compound & space group & system & measured & functional & remark & result \\
\hline
mercuric chromate (HgCrO$_{4}$) & Cmcm, orthorhombic & n-type carriers & - & HSE06+SOC & - & absolute Seebeck coefficient S(T = 300 K) at doping level N = 1e+18 cm⁻³ -594 μV/K; absolute Seebeck coefficient S(T = 300 K) at doping level N = 1e+19 cm⁻³ -397 μV/K; absolute Seebeck coefficient S(T = 300 K) at doping level N = 1e+20 cm⁻³ -204 μV/K; absolute Seebeck coefficient S(T = 300 K) at doping level N = 1e+21 cm⁻³ -60 μV/K \\
YAG (YAG) & Ia$\bar{3}$d, cubic & point defect N$_{\mathrm{O}}$ & - & HSE06 & - & emission FWHM at 300 K for electron capture in charge state 0 0.74 eV \\
W3Fe3C & Fd-3m & - & - & r2SCAN & - & electric field gradient V$_{zz}$ at W -15.5 ×10²¹ V/m²; asymmetry parameter η of the W EFG tensor 0.94; electric field gradient V$_{zz}$ at C -0.12 ×10²¹ V/m²; asymmetry parameter η of the C EFG tensor 0.00 \\
CaYAgSe$_{2}$S & Cmcm, orthorhombic & - & - & r2SCAN & - & bulk modulus 55 GPa \\
LaRhCuAl$_{5}$ & Imm2, orthorhombic & - & - & r2SCAN & - & orbital-resolved DOS at E$_{F}$ for La 5d (eV⁻¹ per La atom) 0.53; orbital-resolved DOS at E$_{F}$ for La 4f (eV⁻¹ per La atom) 0.091; orbital-resolved DOS at E$_{F}$ for Rh 4d (eV⁻¹ per Rh atom) 0.34; orbital-resolved DOS at E$_{F}$ for Cu 3d (eV⁻¹ per Cu atom) 0.080; orbital-resolved DOS at E$_{F}$ for Al 3p (eV⁻¹ per Al atom) 0.23 \\
Ag$_{2}$BiGeO$_{5}$ & P2$_{1}$/c, monoclinic & - & - & r2SCAN+rVV10 & - & density 6.50 g/cm^3; energy relative to the most stable decomposition products 86 meV atom⁻¹; atomisation energy per atom 4.03 eV per atom \\
fluorite cadmium fluoride & Fm$\bar{3}$m, cubic & - & shear modulus = 33 GPa, Poisson's ratio = 0.36 (fluorite, 295 K, Hill average of single-crystal constants, ultrasonic pulse), C11 = 186 GPa (fluorite, single crystal, 300 K, ultrasonic), C12 = 66.7 GPa & PBEsol & - & polycrystalline shear modulus G 30.9 GPa; polycrystalline elastic modulus E 84.7 GPa; ν$_{iso}$ 0.370; elastic tensor component C$_{11}$ 183 GPa; elastic tensor component C$_{12}$ 71.5 GPa; elastic tensor component C$_{13}$ 71.5 GPa \\
Sr$_{2}$ZnP$_{2}$ & Ibam, orthorhombic & - & - & r2SCAN+rVV10 & - & K/G 1.79; longitudinal sound velocity 4.91 km s⁻¹; shear-wave speed c$_{s}$ 2.78 km s⁻¹; average sound velocity 3.09 km s⁻¹; θ$_{D}$ 316 K; minimum phonon thermal conductivity 0.69 W/m·K \\
AlSi$_{6}$C$_{7}$H & P$\bar{3}$m1, trigonal & orbitals: Al C H Si & - & r2SCAN+rVV10 & - & energy cost of exfoliation per unit area (ΔE$_{exf}$) 20.3 meV Å⁻²; Al s-projected share of the highest occupied states of the isolated monolayer 0.00 %; Al p-orbital character of the VBM in the freestanding monolayer 1 %; C s-projected share of the highest occupied states of the isolated monolayer 0.00 %; C p-orbital character of the VBM in the freestanding monolayer 95 %; H s-projected share of the highest occupied states of the isolated monolayer 0.00 % \\
LaRh(001) surface & Cmcm, orthorhombic & top layer a half layer of LaRh, then LaRh & - & r2SCAN & - & isotropic surface stress f (tensile positive) 0.7 N/m \\
La$_{2}$SbTe & R$\bar{3}$m, rhombohedral & - & - & r2SCAN+rVV10 & - & elastic tensor component C$_{11}$ 100 GPa; elastic tensor component C$_{12}$ 30.7 GPa; elastic tensor component C$_{13}$ 46.5 GPa; elastic tensor component C$_{33}$ 81.0 GPa; elastic tensor component C$_{44}$ 50.4 GPa; elastic tensor component C$_{14}$ 22.9 GPa \\
VCo3 & P63/mmc & - & VCo3 (P6/mmm): volume = 11.21 Å³/atom (diffraction) & AM05 & - & average volume per atom 10 Å3/atom \\
Li2MoO3(TeO3) & P21/c & - & - & HSE06, corrected for spin-orbit coupling & - & computed minimum direct band gap 4.35 eV \\
InGaSb2 & I-42d & at 300 K & - & r2SCAN+rVV10 & - & force from third-order IFCs as % of that from second-order IFCs at classical thermal displacements 18; four-phonon percentage of the total scattering rate of heat-carrying phonons 16; coherence contribution to lattice thermal conductivity in percent 1 \\
K$_{3}$AgCd$_{2}$F$_{9}$ & P$\bar{3}$m1, trigonal & - & - & HSE06 & - & computed bandgap 1.2 eV \\
spinel CdCr2O4 & Fd-3m & - & - & r2SCAN+U & - & √⟨u²⟩ per Cartesian component for Cd at 298 K 0.074 angstrom; √⟨u²⟩ per Cartesian component for Cr at 298 K 0.059 angstrom; √⟨u²⟩ per Cartesian component for O at 298 K 0.071 angstrom \\
dimolybdenum phosphide (Mo$_{2}$P) & I4/mcm, tetragonal & - & - & r2SCAN & - & formation energy per atom -0.3 eV per atom \\
half-Heusler TbNiSb & F-43m & - & volume = 21.11 Å³/atom (diffraction) & r2SCAN & - & average volume per atom 21 Å3/atom \\
Cd$_{2}$Si$_{2}$As$_{3}$P & C2, monoclinic & - & - & r2SCAN & - & elastic tensor component C$_{46}$ 1.4 GPa \\
Y2MgIrO6 & P21/c & - & - & r2SCAN & - & T$_{N}$ 24 K; mean-field transition temperature T$_{MF}$ 32 K; Weiss temperature θ$_{W}$ -5.6 K; magnon bandwidth 24 meV; maximum spin-wave velocity 7.7 km s⁻¹; slowest magnon speed 4.5 km s⁻¹ \\
BaCuBe$_{2}$F$_{8}$ & C2/m, monoclinic & - & - & r2SCAN & - & valence band effective density of states N$_{v}$ at 300 K 1.1e+21 per cm³; energy separation to the next valence band of the same spin 0.73 eV; depth of the opposite-spin valence-band top below the VBM 0.75 eV \\
B2 HfNi & Pm-3m & - & - & r2SCAN+rVV10 & - & DOS within ~0.2 eV of E$_{F}$ 0.816 states/eV per atom; ⟨v$_{F}$⟩ 5.077 10⁵ m/s; directionally averaged bare plasma frequency 6.067 eV; orientationally averaged ρλ figure of merit 7.202 10⁻¹⁶ Ω m² \\
AuSbTe$_{4}$ & P$\bar{3}$m1, trigonal & wavelength: 633, thickness: 10 & - & r2SCAN+D4 & - & mean absorption cross section per unit volume of a small sphere in water at wavelengths from 400 to 700 nm 14.6 μm² per μm³; mean absorption cross section per unit volume of a small sphere in water at wavelengths from 700 to 1350 nm 2.1 μm² per μm³; avg. imaginary dielectric constant from band-to-band transitions (800–2500 nm) 79.8 \\
a-Al$_{2}$HfO$_{5}$ & - & point defect Ga$_{\mathrm{Al}}$, mean over sites & - & HSE06 & this method missed its lab check; a learned potential made the glass & vertical level position in the gap measured from E$_{V}$, charge change -1 to 0 3.18 eV; vertical CTL (-1 → 0) depth from the CBM 2.54 eV; vertical level position in the gap measured from E$_{V}$, charge change -2 to -1 2.44 eV; vertical CTL (-2 → -1) depth from the CBM 3.29 eV \\